Simulation summary

IrRhAsO$_{6}$ (No. 163) was studied in r2SCAN meta-GGA, where its total spin magnetic moment with spin-orbit coupling equals 0.48 μB per formula unit.
La2Pd6As3 (P-62m) was studied in r2SCAN meta-GGA, where its CIELAB lightness L* equals 78, its CIELAB a* equals -2, its yellowness (b*) equals 5 and its CIELAB chroma C* equals 5.
RbKUO4 (No. 107) was studied in r²SCAN shifted to the HSE06 gap, where its photon energy at which the direct absorption coefficient reaches 1 μm⁻¹ equals 4.66 eV, its calculated offset of the absorption onset above the band gap equals 0.80 eV, its photon energy at which the direct absorption coefficient reaches 10 μm⁻¹ equals 4.71 eV, its α$_{dir}$(589 nm) equals 0.00 per μm and its theoretical maximum power conversion efficiency of a 0.5 μm thick solar cell from direct absorption equals 0.0 %.
Within OFR2, Al$_{3}$Co$_{9}$Fe$_{4}$ (No. 221) is found to have a formation energy per atom of -0.3 eV per atom.
Within r²SCAN with HSE06 band edges, Si on Al's site in Al2Mo3O12 (Pbcn) (remark: further charges may be stable) is found to have a ZPL position for hole capture by a center of charge 0 of 3.66 eV, a relaxation energy for hole capture in charge state 0 of 1.04 eV, an average phonon energy ⟨ħω⟩ for hole trapping at a defect of charge 0 of 98 meV, a HR factor S, lower limit (h⁺ capture, charge state 0) of 10.6, a classical barrier ΔE$_{b}$ for non-radiative hole capture in the 0 charge state of 1.66 eV and a free-to-bound emission peak (radiative hole capture, initial q = 0) of 2.62 eV.
the In$_{0.1875}$Al$_{0.3125}$Ga$_{0.5}$N/GaN heterojunction grown on GaN(10$\bar{1}$0) was studied in HSE06+SOC, where its CBO (GaN − In$_{0.1875}$Al$_{0.3125}$Ga$_{0.5}$N) equals 0.156 eV, its calculated bandgap of In$_{0.1875}$Al$_{0.3125}$Ga$_{0.5}$N equals 3.178 eV and its calculated bandgap of GaN equals 3.222 eV.
Within r2SCAN meta-GGA, Mg$_{2}$BiSbO$_{6}$ (No. 146) is found to have a maximum longitudinal piezoelectric coefficient e$_{33}$* of 0.28 C m⁻², a largest longitudinal piezoelectric charge coefficient of 2.6 pC/N, a maximum shear piezoelectric response d$_{shear}$ of 6.4 pC/N, an absolute hydrostatic piezoelectric constant d$_{h}$ of 2.2 pC/N, a highest longitudinal piezoelectric coefficient g of 17.3 mV m/N and a max. thickness-mode k² of 0.2 %.
huntite-type DyAl$_{3}$B$_{4}$O$_{12}$ (600 K) was studied in r2SCAN meta-GGA, where its lattice thermal conductivity along the a axis within a single 100 nm grain equals 4.8 W/(m·K), its b-axis lattice thermal conductivity of a single 100 nm grain equals 4.8 W/(m·K) and its lattice thermal conductivity along the c axis within a single 100 nm grain equals 4.4 W/(m·K).
Within r2SCAN meta-GGA, MnGe (No. 12) is found to have a Mn–Ge nearest-neighbor distance of 2.51 Å.
Within r2SCAN meta-GGA, Y4Zn2In5 (P2/m) is found to have an Y-4d N(E$_{F}$) per eV per Y atom of 1.05, a Zn-3d N(E$_{F}$) per eV per Zn atom of 0.020, an In-5s N(E$_{F}$) per eV per In atom of 0.031 and an In-5p N(E$_{F}$) per eV per In atom of 0.36.
Within DFT (PBEsol), tantalum incorporated on the titanium sublattice in Cu$_{3}$Ni$_{4}$Ti (No. 69) (1 of 4 replaced) is found to have a density of states N(E) averaged over approximately E$_{F}$ ± 0.4 eV of 0.628 states/eV per atom.
Ni$_{8}$MnSc$_{3}$ (No. 160) was studied in r²SCAN+SOC, where its spin-only saturation magnetization μ₀M_s equals 0.40 T.
C$_{4}$H$_{6}$S$_{4}$ (No. 14) was studied in r²SCAN+rVV10, where its shear modulus G equals 6.3 GPa, its tensile modulus equals 16.4 GPa, its Poisson's ratio equals 0.29, its ρ equals 1.73 g/cc, its inverse volume compressibility equals 12.7 GPa and its universal anisotropic index equals 3.0.
Experiment gives unstrained FeSi (cubic FeSi (B20), P213) a smallest direct gap of 0.07 eV (single crystal, 7 K, spectroscopic ellipsometry). epsilon-FeSi (No. 198) (ε$_{biax}$ = -4.5% in the (110) plane, all other strains zero) was studied in HSEsol, where its calculated lowest direct bandgap equals 1.378 eV.
La$_{3}$AsO$_{6}$ (No. 36) was studied in r2SCAN meta-GGA, where its calculated bandgap energy equals 3.5 eV.
InCa$_{8}$ (No. 139) was studied in r2SCAN meta-GGA, where its Ca-3d N(E$_{F}$) per eV per Ca atom equals 0.52, its In-5s N(E$_{F}$) per eV per In atom equals 0.010 and its In-5p N(E$_{F}$) per eV per In atom equals 0.48.
Within DFT (PBEsol), CsLi2TeBr (I4mm) is found to have an isotropically averaged refractive index n(λ → ∞) of 1.990 and a refractive index difference n$_{e}$ − n$_{o}$ of -0.057.
Within HSE06 hybrid DFT, TlLi$_{2}$NaI$_{4}$ (No. 121) is found to have a calculated bandgap energy of 4.0 eV.
Within r2SCAN meta-GGA, a neutral F interstitial in CuSiF6 (P-1) (32-atom cell) is found to have a maximum atom-resolved spin moment of 1.070 μB.
Within r2SCAN meta-GGA, BiLuO$_{3}$ (No. 148) is found to have an average Bader charge of Lu of 2.19 e, an average Bader charge of Bi of 1.89 e and an average Bader charge of O of -1.36 e.
In experiments on unstrained Co0.25Pt0.75 (Pm-3m), the saturation moment per atom is 0.61 μB. CoPt3 (Pm-3m) (+2% biaxial strain in the (110) plane) was studied in mTASK, where its net magnetic moment μ equals 0.8 Bohr magnetons per atom.
Within r2SCAN meta-GGA, PbSeO4 (P21/c) is found to have an elastic modulus c$_{44}$ of 25.1 GPa, an elastic modulus c$_{55}$ of 17.8 GPa, an elastic modulus c$_{66}$ of 17.7 GPa, an elastic modulus c$_{15}$ of -1.3 GPa, an elastic modulus c$_{25}$ of -7.4 GPa and an elastic modulus c$_{35}$ of -8.1 GPa.
Within r²SCAN+U, Ni$_{3}$Zn$_{2}$O$_{8}$ (No. 12) is found to have a net magnetic moment μ of 0.0 Bohr magnetons per atom.
Within r2SCAN meta-GGA, ilmenite-type LiAsO$_{3}$ is found to have a highest polar LO phonon frequency of 779 cm⁻¹.